When Si<sub>4</sub>C<sub>4</sub>HCl (P3m1) is calculated with r2SCAN, the magnetic moment is 0.00 μ_B/atom.
When FeGa<sub>2</sub>Te<sub>4</sub> (P-42m) (uniaxially strained by -3.6% along [001], zero transverse strain) is calculated with r2SCAN (remark: not the ground state), the magnetic moment is 0.57 μ_B/atom.
We ran HSE06 on AgGaO2 (Pna21) and found that its magnetic moment is 0.00 μ_B/atom.
When Ba<sub>7</sub>InV<sub>16</sub>O<sub>40</sub>(SeO<sub>3</sub>)<sub>8</sub> (Pmn2<sub>1</sub>) is calculated with r2SCAN (remark: the magnetic order is undecided), the magnetic moment is 0.01 μ_B/atom.
We ran r2SCAN+rVV10 on LuCr2AlO6 (R3) and found that its magnetic moment is 0.60 μ_B/atom.
We ran r2SCAN on FeNi<sub>2</sub> (P2/m) and found that its magnetic moment is 1.42 μ_B/atom. In the lab, FeNi2 (alloy, Fm-3m) shows a saturation moment per atom of 1.444 μB (2 K, SQUID).
When CePd2In (Fm-3m) is calculated with AM05, the magnetic moment is 0.11 μ_B/atom.
We ran r2SCAN on V<sub>8</sub>Al (I4/mmm) and found that its magnetic moment is 0.00 μ_B/atom.
When FrVTe<sub>2</sub> (100) (C2/c) (11.3 Å slab) is calculated with r2SCAN, the magnetic moment is 0.50 μ_B/atom.
We ran r2SCAN+U on AgCuRh<sub>2</sub>O<sub>4</sub> (P-6m2) and found that its magnetic moment is 0.00 μ_B/atom.
When KLaPaS<sub>4</sub> (Imma) is calculated with r2SCAN+rVV10, the magnetic moment is 0.14 μ_B/atom.
We ran r2SCAN+U on VSiO(PO4)2 (P4/ncc) (remark: the magnetic order is undecided) and found that its magnetic moment is 0.00 μ_B/atom.
We ran HSE06 on Ru<sub>2</sub>Co<sub>2</sub>NiAl<sub>5</sub> (010) (Amm2) (8.1 Å slab) and found that its magnetic moment is 0.24 μ_B/atom.
When Mn<sub>2</sub>O<sub>3</sub> (R-3) is calculated with r2SCAN+U, the magnetic moment is 1.48 μ_B/atom.
When Ca<sub>2</sub>Y<sub>3</sub>Co<sub>5</sub>C<sub>5</sub> (P4<sub>2</sub>/mmc) is calculated with r2SCAN, the magnetic moment is 0.00 μ_B/atom.
We ran r2SCAN+U on RbFeF<sub>6</sub> (R-3) and found that its magnetic moment is 0.00 μ_B/atom.
We ran r2SCAN on Sc<sub>6</sub>FeZn<sub>5</sub> (Immm) and found that its magnetic moment is 0.01 μ_B/atom.
We ran r2SCAN on La<sub>5</sub>Mg<sub>2</sub> (C2/m) and found that its magnetic moment is 0.00 μ_B/atom.
We ran r2SCAN+rVV10 on Bi2GeS5 (C2/c) and found that its magnetic moment is 0.00 μ_B/atom.
When InPuBr<sub>4</sub> (C2/c) is calculated with r2SCAN+U, the magnetic moment is 0.83 μ_B/atom.
We ran r2SCAN on i-MAX Sc<sub>2</sub>V<sub>4</sub>Al<sub>3</sub>C<sub>3</sub> (C2/c) and found that its magnetic moment is 0.06 μ_B/atom.
We ran r2SCAN+U on Li<sub>4</sub>CoIrO<sub>6</sub> (C2) and found that its magnetic moment is 0.00 μ_B/atom.
When Bi<sub>24</sub>O<sub>33</sub>(PO<sub>4</sub>)<sub>2</sub> (P222) is calculated with r2SCAN, the magnetic moment is 0.00 μ_B/atom.
We ran r2SCAN+rVV10 on HoMnPS (P63mc) (remark: 4f moments left out) and found that its magnetic moment is 0.00 μ_B/atom.
We ran revTPSS on PdAsSe (P213) and found that its magnetic moment is 0.00 μ_B/atom.
We ran r2SCAN on Yb<sub>2</sub>CoH<sub>5</sub> (I4mm) and found that its magnetic moment is 0.00 μ_B/atom.
We ran PBEsol on KFeO3 (Pm-3m) (spins up-up-down) and found that its magnetic moment is 0.33 μ_B/atom.
When SnIrTe (P2<sub>1</sub>/c) is calculated with r2SCAN+rVV10, the magnetic moment is 0.00 μ_B/atom.
When ordered LaCo<sub>2</sub>Si<sub>0.5</sub>Ge<sub>0.5</sub>N (Amm2) (in the ferromagnetic phase) is calculated with BEEF-vdW, the magnetic moment is 0.18 μ_B/atom.
When H4Si3O4 (I-42d) is calculated with r2SCAN+D4, the magnetic moment is 0.00 μ_B/atom.
When Tl<sub>2</sub>MnF<sub>4</sub> (I4/mmm) (using the Cs<sub>2</sub>MnF<sub>4</sub> cell parameters) is calculated with LDA+U, the magnetic moment is 0.71 μ_B/atom.
When BaMn2OTe2 (Pmmn) is calculated with r2SCAN+rVV10, the magnetic moment is 0.00 μ_B/atom.